Crystal, Symmetry, System, Functional, Remark, Result, expt.
Rh2V3Nb3, "R32, No. 155", -, r2SCAN meta-GGA, -, absorptive part of the interband relative permittivity at 3 eV 16; absorptive part of the interband relative permittivity at 5 eV 14, -
YCo2AlC, Cmcm, -, r2SCAN meta-GGA, -, stiffness matrix element C44 58.7 GPa; stiffness matrix element C55 105 GPa; stiffness matrix element C66 77.3 GPa, -
stibioclaudetite (SbAsO3), P21/c, interstitial O, r²SCAN+rVV10 with HSE06 band edges, -, "ZPL of the conduction-band-to-defect transition (initial charge state +1) 3.94 eV; lattice relaxation energy for electron capture by the +1 charge state 1.10 eV; mean energy of the phonons coupled to electron capture by a center of charge +1 63 meV; classical CC-diagram barrier to nonradiative electron trapping by a defect of charge +1 1.81 eV; emission maximum assuming radiative electron capture by a center of charge +1 2.83 eV; PL FWHM (300 K, electron capture, initial charge +1) 0.68 eV", -
W2MoTe6, P-6m2, -, r²SCAN shifted to the HSE06 gap with spin–orbit coupling, -, "theoretical excess of the optical onset over the energy gap 0.21 eV; direct absorption onset at α = 10 μm⁻¹ 1.69 eV; linear absorption coefficient (direct transitions, 589 nm) 26 per μm; ideal solar cell efficiency for a 0.5 μm thick absorber with direct absorption only 25.9 %", -
IrB, "Cmcm, No. 63", -, MACE-MPA-0 (machine-learned potential), -, ΔEf -0.20 eV/atom, -
α-Al2O3, "R-3c, No. 167", F–N complex (F_O–N_O), HSE06 hybrid DFT, -, (3+/2+) thermodynamic transition level above the valence band edge 0.66 eV; (3+/2+) thermodynamic transition level below the conduction band edge 7.45 eV; (2+/1+) thermodynamic transition level above the valence band edge 0.96 eV; (2+/1+) thermodynamic transition level below the conduction band edge 7.15 eV; (1+/0) thermodynamic transition level above the valence band edge 2.36 eV; donor ionization energy (1+/0) 5.75 eV, -
CeKGeSe4, "P21, No. 4", -, r²SCAN+rVV10, -, potassium electric field gradient (Vzz) 0.87 ×10²¹ V/m²; (Vxx − Vyy)/Vzz at the K site 0.25; magnitude of e²qQ/h at the K site 1.27 MHz; K NQR frequency ν_NQR (highest line) 0.640 MHz; germanium electric field gradient (Vzz) -2.08 ×10²¹ V/m²; (Vxx − Vyy)/Vzz at the Ge site 0.67, -
CoNbHfSi2, "C2/m, No. 12", -, r2SCAN meta-GGA, -, density of states at the Fermi energy including spin-orbit interaction 0.47 per eV per atom; cohesive energy per atom with spin-orbit coupling (SOC) 6.02 eV/atom, -
4H-SiC, P63mc, As on Si's site next to interstitial F, r2SCAN meta-GGA, -, binding energy for As_Si^• + F_i^• → (As_Si-F_i)^•• (isolated defects minus complex) -0.34 eV; binding energy for As_Si^• + F_i′ → (As_Si-F_i)^× (isolated defects minus complex) 0.52 eV, -
Ir3Co, "P63/mmc, No. 194", -, HSE06 hybrid DFT, -, theoretical electronic band gap 0.00 eV, -
Cd8Pt4Ca3, "Fm-3m, No. 225", -, r2SCAN meta-GGA, -, average volume per atom 20.7 A^3/atom, "volume 20.55 Å³/atom (293 K, diffraction)"
Be4Te3Se, P-4m2, self-trapped hole, r2SCAN meta-GGA, no self-trapped carrier was found, E_trap 0.00 eV, -
FeSc5, "C2/m, No. 12", -, MACE-MPA-0 (machine-learned potential), -, average volume per atom 21.7 A^3/atom, -
(010) Cu2Sr2O5 surface, "Pbam, No. 55", "top layer O, then Sr", r2SCAN meta-GGA, -, γ_surf 1.00 J/m2, -
(101) MgSrGe surface, "Pnma, No. 62", "top layer SrGe, then Sr, from the bulk band edges", HSE06 hybrid DFT, -, surface electron affinity 2.21 eV, -
(011) AlCo2Ho6 surface, "Immm, No. 71", "top layer Ho, then Ho2Co", r2SCAN meta-GGA, -, work function Φ 3.03 eV, -
Al2Ir2NiVTi2, "P-4m2, No. 115", -, r2SCAN meta-GGA, -, magnitude of the spin contribution to the vanadium magnetic moment in the presence of SOC 2.08 Bohr magnetons; magnitude of the spin contribution to the nickel magnetic moment in the presence of SOC 0.74 Bohr magnetons, -
GeS2, "P42/nmc, No. 137", -, r²SCAN with spin–orbit coupling, -, "σa/τ (undoped, 900 K) 0.0012 ×10¹⁸ per Ω m s; intrinsic σ/τ along c at 900 K 0.00056 ×10¹⁸ per Ω m s", -
chalcopyrite-type CuPN2 (101) on chalcopyrite copper aluminum ditelluride (001), -, -, r²SCAN+rVV10, -, W_sep 1.50 J/m2; shortest distance across the interface 1.77 angstrom; interface dipole barrier -0.41 eV, -
NbBiO4, "Cmc21, No. 36", -, "a learned potential, harmonic, on a structure that the potential relaxed and DFT didn't", -, "lowest zone-center optical phonon frequency (MLIP, imaginary shown as negative) -153 cm^-1; maximum phonon frequency at Γ from a machine-learned interatomic potential (no NAC) 889 cm^-1; lowest phonon frequency at cell-doubling wavevectors from a machine-learning potential (negative if imaginary) -130 cm^-1; largest imaginary phonon frequency from a machine-learning potential (given as negative, 0 if none) -153 cm^-1; highest phonon wavenumber calculated with a machine-learning force field 976 cm^-1", "NbBiO4 (Pnna): highest zone-centre phonon 894 cm⁻¹ (powder, Raman scattering at room temperature)"
C12H14BiBr5N2, P21/c, -, r²SCAN+rVV10, -, energy above hull (E_hull) 163 meV/atom; cohesive energy per atom 4.46 eV/atom; crystal density 2.81 g/cc; DFT+SOC formation energy -0.190 eV/atom, -
Co3Hf2Sc, "P4/mmm, No. 123", -, r2SCAN meta-GGA, -, stiffness matrix element C11 254 GPa; stiffness matrix element C12 81.9 GPa; stiffness matrix element C13 76.5 GPa; stiffness matrix element C33 246 GPa; stiffness matrix element C44 76.8 GPa; stiffness matrix element C66 79.6 GPa, -
Sn2In3Mg3, "Pmmm, No. 47", -, r2SCAN meta-GGA, -, In 5s PDOS per atom integrated over occupied states 1.4; mean energy of the filled indium 5s states measured from the Fermi level -5.06 eV; In 5p PDOS per atom integrated over occupied states 2.3; mean energy of the filled indium 5p states measured from the Fermi level -3.53 eV; Sn 5s PDOS per atom integrated over occupied states 1.6; mean energy of the filled tin 5s states measured from the Fermi level -6.99 eV, -
V4ZnMgO10, "Amm2, No. 38", at 600 K, r²SCAN+U, -, frequency at which the normalised accumulated lattice thermal conductivity reaches 50% 68 cm^-1; frequency at which the normalised accumulated lattice thermal conductivity reaches 90% 600 cm^-1, -
CaCsHCl2, "P4/mmm, No. 123", -, r2SCAN meta-GGA, -, r²SCAN bandgap excluding SOC 3.87 eV, -
SnZnSeTe, "Amm2, No. 38", -, HISS, -, theoretical electronic band gap 0.00 eV, -
Zn2Pd5Ca3, "P4/mbm, No. 127", -, r2SCAN meta-GGA, -, optical absorption per unit volume of a small spherical particle in water between 400 and 700 nm 30 μm²/μm³; optical absorption per unit volume of a small spherical particle in water between 700 and 1350 nm 5.5 μm²/μm³, -
Cs3RbK2As2, P3m1, -, HSE06 hybrid DFT, -, "theoretical smallest direct band-gap energy Eg,dir 0.82 eV; theoretical Eg (with SOC) 0.63 eV", -
ordered Mg2.5Zn0.5In2, "P4/mmm, No. 123", -, r2SCAN meta-GGA, -, average atomic basin volume of magnesium from Bader analysis 7.9 Å^3; average atomic basin volume of zinc from Bader analysis 31.7 Å^3; average atomic basin volume of indium from Bader analysis 36.3 Å^3, -
AlKTe2, "I4/mcm, No. 140", -, r2SCAN meta-GGA, -, "aa component of the lattice thermal conductivity tensor at 300 K (BTE with r2SCAN force constants) 0.84 W m-1 K-1; κ_lat,b (300 K, BTE, r2SCAN) 0.84 W m-1 K-1; lattice thermal conductivity along the c axis at 300 K (BTE, r2SCAN) 3.84 W m-1 K-1; thermal-conductivity-weighted median phonon mean free path at 300 K from r2SCAN BTE calculations 10.8 nm; isotope-pure κph at T = 300 K, averaged over directions (BTE, r2SCAN) 1.86 W m-1 K-1; 4ph scattering rate Γ_4ph normalised by the total rate for heat-carrying modes at 300 K (BTE with r2SCAN force constants) 23.1 %", -
CsRb3KHg, P21/m, -, r2SCAN meta-GGA, -, magnetic moment 0.00 μ_B/atom, -
Cd2Sn2S3Se, "Pmm2, No. 25", -, HSE06 hybrid DFT, -, optical absorption threshold at 10 per micron 2.293 eV; reflectance R at λ = 589 nm 25.68 %; real part of the complex refractive index at 589 nm 3.024; extinction coefficient at 589 nm 0.286; real part of the complex refractive index at 193 nm 1.818; extinction coefficient at 193 nm 1.988, -